First-principles data

Q: What does r²SCAN+rVV10 give for triclinic C10H14B2CdCl4N2O4 (P-1, no. 2)?
A: The elastic stiffness C24 is -10.2 GPa, the elastic stiffness C25 is -5.4 GPa, the elastic stiffness C26 is 10.0 GPa, the elastic stiffness C34 is -4.5 GPa, the elastic stiffness C35 is -0.5 GPa and the elastic stiffness C36 is 12.2 GPa.

Task: estimate the HSE06 result for CaO (P63/mmc).
Answer: V/N 13.8 Å³ per atom
Measurements on CaO (Fm-3m) find a volume of 13.95 Å³/atom (298 K, diffraction).

Task: estimate the a learned potential result for amorphous Si33.6Mg2.9O50.1N13.3.
Answer: ρ 2.467 g cm⁻³, number of atoms per unit volume 74.138 atoms/nm³ and average coordination number of the cations 4.042

Q: What does r²SCAN+rVV10 give for rhombohedral InKO2 (R-3m, no. 166)?
A: The mass density is 5.40 g cm⁻³, the energy relative to competing phases is -136 meV atom⁻¹ and the cohesive energy of the solid is 4.20 eV per atom.

Task: estimate the r²SCAN+SOC result for n-type carriers in rhombohedral CdHgTeS (R3m, no. 160) (remark: The undoped crystal's own electrons and holes change the coefficient by 10 μV/K or more up to 10¹⁹ per cm³ at 300 K, up to 10¹⁹ at 600 K and up to 10¹⁹ at 900 K, and the second set's often at heavier doping and lower temperature too. Those values hang on the gap, and on giving electrons and holes the same relaxation time. r2SCAN can close a real gap. HSE06 gives these bands a gap of 0.04 eV).
Answer: maximum power factor divided by relaxation time at room temperature with a Seebeck coefficient magnitude of at least 100 μV/K 1.8 ×10¹⁰ W/(m K² s)

Q: What does r2SCAN give for cubic ZnMg3O4 (P-43m, no. 215)?
A: The ΔH_mix relative to ZnO (F-43m) and MgO (F-43m) is -9.026 meV atom⁻¹.

Q: What does HSE06+SOC give for La6Ge3S14 (P3)?
A: The carrier concentration n = p in the undoped material at 900 K is 1.5e+15 cm⁻³.

Q: What does r²SCAN+U shifted to the HSE06 gap give for rhombohedral TlFeSe2O8 (R-3, no. 148)?
A: The ordinary refractive index at 589 nm is 1.95 and the refractive index n_c at 589 nm is 1.94.